LiBaAlF6 [P21/c] by r²SCAN => volume per atom 12.8 Å^3/atom [lab value: volume = 12.84 Å³/atom (296 K, diffraction)]
Mg2HgZnS4 [I-42m], Mg_Zn center by DD-RSH-CAM (remark: further charges may be stable) => (2+/0) level relative to the valence band maximum 0.57 eV, (2+/0) level's depth below the conduction band minimum 2.95 eV
Li2ErYSe4 [P2/m] by HSE06 (remark: 4f levels left out) => theoretical direct band gap 2.42 eV
ZnSc8Hf6N15 [R3m] by r²SCAN => minimum plasma energy over polarizations 0.74 eV, ratio of the second-largest to the largest principal plasma energy 1, solar-weighted absorptance of a planar surface 40 %, light transmittance τv of a layer of thickness 10 nm under daylight illumination 93 %, −ε′/ε″ (633 nm) 1.84, power reflection coefficient at 633 nm 59 %
VIrGe [P-42m], fixed TaIrGe cell by r²SCAN => bulk modulus K 117 GPa
BaMnF4 [I41/amd] by r²SCAN+U => Vzz at the Ba nucleus 0.92 ×10²¹ V/m², electric field gradient asymmetry η at the barium nucleus 0.00, Ba quadrupolar coupling constant CQ (absolute value) 5.25 MHz, highest zero-field quadrupole resonance frequency of the Ba nuclei 2.63 MHz, Vzz at the Mn nucleus -5.87 ×10²¹ V/m², electric field gradient asymmetry η at the manganese nucleus 0.00
costibite CoSbS [Pmn21] by GGA-PBEsol => density of states within about 0.2 eV of the Fermi energy 0.190 states/eV per atom
BaIrGe [P213] by r²SCAN => density of states at the Fermi level with spin-orbit coupling 0.67 per eV per atom
LuAlO3 [I4/mcm] by r²SCAN => theoretical direct band gap 4.55 eV
amorphous Si0.52B0.34Mg0.14O1.69 by r²SCAN+rVV10 (remark: a learned potential made the glass) => average B Born effective charge Z* 2.20 e, average Mg Born effective charge Z* 2.00 e, average O Born effective charge Z* -1.60 e, average Si Born effective charge Z* 3.24 e
CaCoNiGe2 [I-4m2] by r²SCAN => logarithmic volume derivative of the magnetic moment 1.41, bulk modulus under hydrostatic loading 94.0 GPa
LaRu2GeN [Cmcm] by r²SCAN => wavelength of the dip in reflectivity 550 nm, minimum reflectance of the dip 50 %
Sc2VO4(AsO4) [I-4m2], (110) facet, top layer 2 O, then ScAs, from the bulk band edges by r²SCAN => E_vac − E_VBM 8.46 eV
Ba3SrTa2O9 [P-3m1] by r²SCAN+rVV10 => theoretical widest gap in the density of states around EF 3.949 eV, theoretical ε(lowest unoccupied) − ε(highest occupied) 3.949 eV
cubic CsSrCl3 [Pm-3m] by r²SCAN with spin–orbit coupling => valence-band split-off energy 0.061 eV, magnitude of the valence-band spin splitting 0.00 meV, valence-band spin-splitting coefficient α 0.00 eV Å, conduction-electron spin splitting 0.00 meV, coefficient α of the linear-in-k spin splitting in the conduction band 0.00 eV Å
Ti6WFe5 [Immm] by r²SCAN => avg. Bader charge (Ti) 1.19 e, avg. Bader charge (W) -1.43 e, avg. Bader charge (Fe) -1.14 e